Compound & Symmetry & Functional & Remark & Result & experimental value \\
\hline
bismuth(III) iodide & P-31m & r²SCAN+rVV10 & - & highest phonon frequency 152 cm-1; highest longitudinal phonon frequency at gamma 151 cm-1; mean phonon frequency 73 cm-1; Debye temperature of the mean phonon frequency 139 K; widest phonon gap 0 cm-1; zero point energy 13.5 meV/atom & - \\
Heusler Ru2VGa & - & DFT (r2SCAN) & - & highest phonon frequency 333 cm-1; mean phonon frequency 203 cm-1; Debye temperature of the mean phonon frequency 389 K; widest phonon gap 0 cm-1; zero point energy 37.7 meV/atom; isochoric specific heat at 298 K 0.284 J/(g K) & - \\
BaSn3S4 & Cmcm & r²SCAN+rVV10 & has imaginary modes; may be too low, without LO-TO splitting & highest phonon frequency 293 cm-1 & - \\
ThCr2Si2-type SrCo2Si2 & - & DFT (r2SCAN) & - & highest phonon frequency 401 cm-1; mean phonon frequency 247 cm-1; Debye temperature of the mean phonon frequency 473 K; widest phonon gap 71 cm-1; zero point energy 45.9 meV/atom; isochoric specific heat at 298 K 0.417 J/(g K) & - \\
Ni3RhAl4 & P4/mmm & DFT (r2SCAN) & - & highest phonon frequency 402 cm-1; mean phonon frequency 238 cm-1; Debye temperature of the mean phonon frequency 456 K; widest phonon gap 45 cm-1; zero point energy 44.2 meV/atom; isochoric specific heat at 298 K 0.457 J/(g K) & - \\
Nb10Ga6C & P-31m & DFT (r2SCAN) & - & highest phonon frequency 536 cm-1; mean phonon frequency 204 cm-1; Debye temperature of the mean phonon frequency 392 K; widest phonon gap 201 cm-1; zero point energy 38.0 meV/atom; isochoric specific heat at 298 K 0.284 J/(g K) & - \\
monoclinic cobalt monogermanide & - & DFT (r2SCAN) & - & highest phonon frequency 388 cm-1; mean phonon frequency 197 cm-1; Debye temperature of the mean phonon frequency 377 K; widest phonon gap 0 cm-1; zero point energy 36.6 meV/atom; isochoric specific heat at 298 K 0.349 J/(g K) & CoGe (P213): Debye temperature 403 K (calorimetric, T^3 term of the low-temperature heat capacity) \\
BaF3 & Pmmn & DFT (r2SCAN) & - & highest phonon frequency 452 cm-1; highest longitudinal phonon frequency at gamma 452 cm-1; mean phonon frequency 180 cm-1; Debye temperature of the mean phonon frequency 345 K; widest phonon gap 105 cm-1; zero point energy 33.4 meV/atom & - \\
indium trinitrate & Cc & DFT (r2SCAN) & - & highest phonon frequency 1551 cm-1; highest longitudinal phonon frequency at gamma 1551 cm-1; mean phonon frequency 565 cm-1; Debye temperature of the mean phonon frequency 1083 K; widest phonon gap 347 cm-1; zero point energy 105.0 meV/atom & - \\
BaSb & P-6m2 & r²SCAN+rVV10 & - & highest phonon frequency 144 cm-1; highest longitudinal phonon frequency at gamma 144 cm-1; mean phonon frequency 86 cm-1; Debye temperature of the mean phonon frequency 165 K; widest phonon gap 0 cm-1; zero point energy 16.0 meV/atom & - \\
Ca2GaNbO6 & P21/c & DFT (r2SCAN) & - & highest phonon frequency 807 cm-1; mean phonon frequency 345 cm-1; Debye temperature of the mean phonon frequency 662 K; widest phonon gap 113 cm-1; zero point energy 64.1 meV/atom; isochoric specific heat at 298 K 0.576 J/(g K) & - \\
ZrTiMoO6 & Pc & r²SCAN+U & - & highest phonon frequency 784 cm-1; mean phonon frequency 366 cm-1; Debye temperature of the mean phonon frequency 703 K; widest phonon gap 47 cm-1; zero point energy 68.1 meV/atom; isochoric specific heat at 298 K 0.515 J/(g K) & - \\
Eu2SiO3Cl2 & I4/m & DFT (r2SCAN) & - & highest phonon frequency 1062 cm-1; highest longitudinal phonon frequency at gamma 1062 cm-1; mean phonon frequency 313 cm-1; Debye temperature of the mean phonon frequency 601 K; widest phonon gap 159 cm-1; zero point energy 58.2 meV/atom & - \\
MgZnTeSe & R3m & r²SCAN+rVV10 & - & highest phonon frequency 305 cm-1; highest longitudinal phonon frequency at gamma 305 cm-1; mean phonon frequency 159 cm-1; Debye temperature of the mean phonon frequency 304 K; widest phonon gap 24 cm-1; zero point energy 29.5 meV/atom & - \\
CdGaSbS & R3m & r²SCAN+rVV10 & - & highest phonon frequency 344 cm-1; highest longitudinal phonon frequency at gamma 344 cm-1; mean phonon frequency 160 cm-1; Debye temperature of the mean phonon frequency 307 K; widest phonon gap 39 cm-1; zero point energy 29.8 meV/atom & - \\
BiTaO4 & P-1 & DFT (r2SCAN) & - & highest phonon frequency 915 cm-1; mean phonon frequency 321 cm-1; Debye temperature of the mean phonon frequency 616 K; widest phonon gap 0 cm-1; zero point energy 59.7 meV/atom; isochoric specific heat at 298 K 0.262 J/(g K) & - \\
GeP2Se6 & R3 & r²SCAN+rVV10 & - & highest phonon frequency 471 cm-1; mean phonon frequency 187 cm-1; Debye temperature of the mean phonon frequency 359 K; widest phonon gap 104 cm-1; zero point energy 34.8 meV/atom; isochoric specific heat at 298 K 0.336 J/(g K) & - \\
In(SeO3)(OH) & P-1 & DFT (r2SCAN) & - & highest phonon frequency 3680 cm-1; highest longitudinal phonon frequency at gamma 3679 cm-1; mean phonon frequency 537 cm-1; Debye temperature of the mean phonon frequency 1031 K; widest phonon gap 2578 cm-1; zero point energy 99.9 meV/atom & - \\
Ba2BiCmO6 & P21/c & DFT (r2SCAN) & - & highest phonon frequency 623 cm-1; mean phonon frequency 243 cm-1; Debye temperature of the mean phonon frequency 465 K; widest phonon gap 82 cm-1; zero point energy 45.1 meV/atom; isochoric specific heat at 298 K 0.261 J/(g K) & - \\
MnFeGe & P-3m1 & DFT (r2SCAN) & - & highest phonon frequency 296 cm-1 & - \\
antimonic oxide & C2/c & DFT (r2SCAN) & - & highest phonon frequency 907 cm-1; highest longitudinal phonon frequency at gamma 907 cm-1; mean phonon frequency 405 cm-1; Debye temperature of the mean phonon frequency 778 K; widest phonon gap 51 cm-1; zero point energy 75.4 meV/atom & - \\
Ca3RhO6 & R-3 & DFT (r2SCAN) & - & highest phonon frequency 683 cm-1; mean phonon frequency 335 cm-1; Debye temperature of the mean phonon frequency 642 K; widest phonon gap 24 cm-1; zero point energy 62.2 meV/atom; isochoric specific heat at 298 K 0.619 J/(g K) & - \\
GdV(PO4)2 & C2 & r²SCAN+U & - & highest phonon frequency 1190 cm-1; highest longitudinal phonon frequency at gamma 1180 cm-1; mean phonon frequency 486 cm-1; Debye temperature of the mean phonon frequency 933 K; widest phonon gap 234 cm-1; zero point energy 90.4 meV/atom & - \\
LaScTe3 & Pnma & r²SCAN+rVV10 & - & highest phonon frequency 244 cm-1; highest longitudinal phonon frequency at gamma 244 cm-1; mean phonon frequency 114 cm-1; Debye temperature of the mean phonon frequency 219 K; widest phonon gap 21 cm-1; zero point energy 21.3 meV/atom & - \\
huntite-type thulium aluminium borate & - & DFT (r2SCAN) & - & highest phonon frequency 1467 cm-1; highest longitudinal phonon frequency at gamma 1467 cm-1; mean phonon frequency 587 cm-1; Debye temperature of the mean phonon frequency 1126 K; widest phonon gap 206 cm-1; zero point energy 109.2 meV/atom & - \\
Cu2As2Se5 & C2/m & r²SCAN+rVV10 & - & highest phonon frequency 282 cm-1; mean phonon frequency 137 cm-1; Debye temperature of the mean phonon frequency 262 K; widest phonon gap 26 cm-1; zero point energy 25.4 meV/atom; isochoric specific heat at 298 K 0.319 J/(g K) & - \\
Co2TeO3 & C2/c & r²SCAN+U & - & highest phonon frequency 657 cm-1; highest longitudinal phonon frequency at gamma 640 cm-1; mean phonon frequency 292 cm-1; Debye temperature of the mean phonon frequency 560 K; widest phonon gap 43 cm-1; zero point energy 54.3 meV/atom & - \\
SrCaFeO4 & I4mm & r²SCAN+U & has imaginary modes; may be too low, without LO-TO splitting & highest phonon frequency 612 cm-1 & - \\
SrAl2H2 & P-3m1 & DFT (r2SCAN) & may be too low, without LO-TO splitting & highest phonon frequency 1507 cm-1 & - \\
ScAu4 & I4/m & DFT (r2SCAN) & - & highest phonon frequency 225 cm-1; mean phonon frequency 111 cm-1; Debye temperature of the mean phonon frequency 214 K; widest phonon gap 70 cm-1; zero point energy 20.7 meV/atom; isochoric specific heat at 298 K 0.145 J/(g K) & - \\
LaScSb & I4/mmm & r²SCAN+rVV10 & - & highest phonon frequency 234 cm-1; mean phonon frequency 126 cm-1; Debye temperature of the mean phonon frequency 242 K; widest phonon gap 0 cm-1; zero point energy 23.4 meV/atom; isochoric specific heat at 298 K 0.236 J/(g K) & - \\
In4GeS3 & I4/mmm & DFT (r2SCAN) & - & highest phonon frequency 213 cm-1; mean phonon frequency 125 cm-1; Debye temperature of the mean phonon frequency 241 K; widest phonon gap 0 cm-1; zero point energy 23.3 meV/atom; isochoric specific heat at 298 K 0.307 J/(g K) & - \\